First-principles data

Q: What does DFT-r2SCAN give for CoGaSn (F-43m, no. 216)?
A: The plasma energy ħω_p is 6.42 eV, the Fermi velocity v_F (rms) is 6.47 ×10⁵ m/s and the figure of merit ρ_0λ is 7.92 ×10⁻¹⁶ Ω m².

Q: What does BEEF-vdW give for MoAgCl6 (R-3, no. 148) (+2% axial strain in the [1-100] direction)?
A: The near-Fermi-level density of states (DOS, window half-width ≈ 0.2 eV) is 0.624 states/eV per atom, the degree of spin polarisation around E_F is 99.97 % and the maximum spin magnetic moment on a single atom is 0.927 μ_B.

Task: estimate the HSE06+D3 result for orthorhombic SiS2 (-4.5% equibiaxial strain in (010), other strain components zero).
Answer: average nearest-neighbour interatomic distance 2.109 Å, smallest first-neighbour distance of silicon 2.109 Å and longest Si–neighbour distance in the first coordination sphere 2.109 Å

Q: What does r²SCAN+rVV10 with HSE06 band edges give for an Ag(111) coating on rhombohedral trifluoride-structured AlF3(01−12)?
A: The electron barrier height is 1.85 eV.

Q: What does vdW-DF-cx give for La2AlSi2 (Immm, no. 71)?
A: The formation energy from the elements is -0.69 eV per atom.

Q: What does DFT-HSE06 give for Bi2S3 (R-3c, no. 167) (-0.8% axial strain in the [0001] direction)?
A: The lowest ω_opt(Γ) (< 0 if imaginary) is 27.31 cm^-1.

Task: estimate the DFT-r2SCAN result for ordered Ba1.5Ca0.5GeO3 (P-3m1, no. 164).
Answer: magnitude of e²qQ/h at the Ge site 80.5 MHz, highest Ge NQR frequency 13.4 MHz, EFG V_zz (O) 5.18 ×10²¹ V/m², asymmetry parameter η of the O EFG tensor 0.32, magnitude of e²qQ/h at the O site 3.21 MHz and highest O NQR frequency 0.944 MHz

Q: What does DFT-HSE06 give for CuGaSeS (I212121)?
A: The calculated direct gap E_g^dir is 1.74 eV and the calculated E_g (with SOC) is 1.73 eV.
As measured, CuGaSeS (I-42d) has an optical gap of 1.92 eV (absorption).

Q: What does DFT-r2SCAN give for La2MgIr4Sn3 (P-4m2, no. 115)?
A: The mean atoms-in-molecules (AIM) basin volume for La is 22.0 Å3, the mean atoms-in-molecules (AIM) basin volume for Mg is 6.0 Å3, the mean atoms-in-molecules (AIM) basin volume for Ir is 26.7 Å3 and the mean atoms-in-molecules (AIM) basin volume for Sn is 19.5 Å3.

Q: What does r²SCAN+rVV10 give for C3H4BrN3O3Pb (Pna21, no. 33)?
A: The E above hull is 138 meV per atom, the atomization energy per atom is 4.62 eV per atom, the D_calc is 3.78 g/cc and the ΔE_f with SOC is -0.596 eV per atom.

Task: estimate the DFT-r2SCAN result for Ca2CuP (Amm2, no. 38).
Answer: imaginary dielectric function ε_2 (interband only) at 3 eV 8.3 and imaginary dielectric function ε_2 (interband only) at 5 eV 6.2

Task: estimate the DFT-r2SCAN result for Ca4NH5 (Immm, no. 71).
Answer: E above hull 52 meV per atom, atomization energy per atom 3.21 eV per atom and D_calc 1.98 g/cc

Task: estimate the r²SCAN + spin-orbit coupling result for Cs3La(N3)6 (P-1, no. 2).
Answer: energy separation of the spin-split valence bands 0.00 meV, valence-band spin-splitting strength α_v 0.00 eV Å, conduction-band spin splitting 0.00 meV and spin-splitting coefficient α for conduction electrons 0.00 eV Å

Q: What does r²SCAN+rVV10 shifted to the HSE06 gap give for ordered CsGa0.5Al0.5Se2 (C2, no. 5)?
A: The absorption threshold for vertical transitions at α = 1 μm⁻¹ is 3.98 eV, the calculated excess of the optical onset over the energy gap is 0.34 eV, the absorption threshold for vertical transitions at α = 10 μm⁻¹ is 4.25 eV, the direct-transition absorption coefficient α(589 nm) is 0.00 per μm and the ideal solar cell efficiency for a 0.5 μm thick absorber with direct absorption only is 0.1 %.

Q: What does DFT-HSE06 give for K2AgVS4 (Fddd, no. 70)?
A: The calculated direct gap E_g^dir is 2.48 eV.

Q: What does r²SCAN+rVV10 with HSE06 band edges give for a Pt3Sn(111) coating on Ga2O3(0001) (corundum type)?
A: The electron barrier height is 2.13 eV.

Q: What does r²SCAN+rVV10 give for ZnN4H8Te (P21, no. 4)?
A: The calculated minimum direct band gap with spin-orbit coupling is 3.44 eV.

Q: What does r²SCAN+rVV10 give for amorphous BMgGeOx (B:Mg:Ge = 59:24:17) (remark: a learned potential made the glass)?
A: The material density is 2.650 g/cc, the elastic modulus is 51.465 GPa, the average cation coordination number is 3.743, the average bond length is 1.665 Å and the energy of formation from the elements is -2.447 eV per atom.

Task: estimate the r²SCAN+rVV10 result for C30H34O8 (P-1, no. 2).
Answer: calculated energy gap 1.75 eV

Task: estimate the GW (G0W0@r²SCAN) result for wurtzite InP (-4.5% equibiaxial strain in (10-10), other strain components zero).
Answer: calculated energy gap 1.82 eV
Measurements on InP (P63mc) find a band gap of 1.42 eV (nanostructure, 300 K, photoluminescence).

Q: What does r²SCAN+rVV10 give for C15H11ClO2 (P-1, no. 2)?
A: The E above hull is 230 meV per atom, the atomization energy per atom is 5.23 eV per atom and the D_calc is 1.56 g/cc.

Q: What does DFT-PBEsol give for VInO2 (R-3m, no. 166)?
A: The V/N is 12.9 Å^3/atom.

Task: estimate the r²SCAN+rVV10 result for SrCa5Sb4 (C2/m).
Answer: E above hull 82 meV per atom, atomization energy per atom 3.57 eV per atom, D_calc 3.74 g/cc and ΔE_f with SOC -1.149 eV per atom

Task: estimate the DFT-r2SCAN result for Tc3NiP4 (Pm).
Answer: EFG V_zz (Ni) -1.81 ×10²¹ V/m², asymmetry parameter η of the Ni EFG tensor 0.60, magnitude of e²qQ/h at the Ni site 7.08 MHz and highest Ni NQR frequency 3.75 MHz

Task: estimate the DFT-r2SCAN result for Ta3MnRu4 (Pmmm, no. 47).
Answer: Ta 5d partial density of states at the Fermi level per eV per Ta atom 0.41, Mn 3d partial density of states at the Fermi level per eV per Mn atom 0.14 and Ru 4d partial density of states at the Fermi level per eV per Ru atom 0.40

Task: estimate the DFT-r2SCAN result for the (101) surface of Ba4SnP (P4/mmm) (18.2 Å film).
Answer: average nearest-neighbour interatomic distance 3.404 Å, film thickness t from the outermost nuclear positions 16.57 Å and minimum distance between any two atoms 3.333 Å

Task: estimate the DFT-r2SCAN result for FeNi5P (P4/mmm, no. 123).
Answer: magnetization M 0.00 μB per atom

Q: What does r²SCAN+rVV10 give for CrB(010) [Cmcm]/ZnSe(110) [F-43m] (remark: this method failed a lab check: work of separation)?
A: The work of separation W_sep is 1.90 J/m^2.

Task: estimate the DFT-r2SCAN result for BaAg2Au (R3m, no. 160).
Answer: plasma energy ħω_p 4.06 eV, Fermi velocity v_F (rms) 7.69 ×10⁵ m/s, figure of merit ρ_0λ 24.4 ×10⁻¹⁶ Ω m², smallest intraband plasma frequency 2.38 eV, largest intraband plasma frequency 4.67 eV and ρλ product along the best axis 19.6 ×10⁻¹⁶ Ω m²

Q: What does r²SCAN+rVV10 give for LiAgCaI4 (Imma, no. 74)?
A: The V/N is 34.7 Å^3/atom.

Q: What does r²SCAN shifted to the HSE06 gap give for InWO4Cl (C2/m)?
A: The absorption threshold for vertical transitions at α = 1 μm⁻¹ is 5.70 eV, the calculated excess of the optical onset over the energy gap is 0.10 eV, the absorption threshold for vertical transitions at α = 10 μm⁻¹ is 6.00 eV, the direct-transition absorption coefficient α(589 nm) is 0.00 per μm and the ideal solar cell efficiency for a 0.5 μm thick absorber with direct absorption only is 0.0 %.

Q: What does optB86b-vdW give for Ir4Cu3 (R3, no. 146) (pressurized to 20 GPa)?
A: The near-Fermi-level density of states (DOS, window half-width ≈ 0.2 eV) is 0.904 states/eV per atom.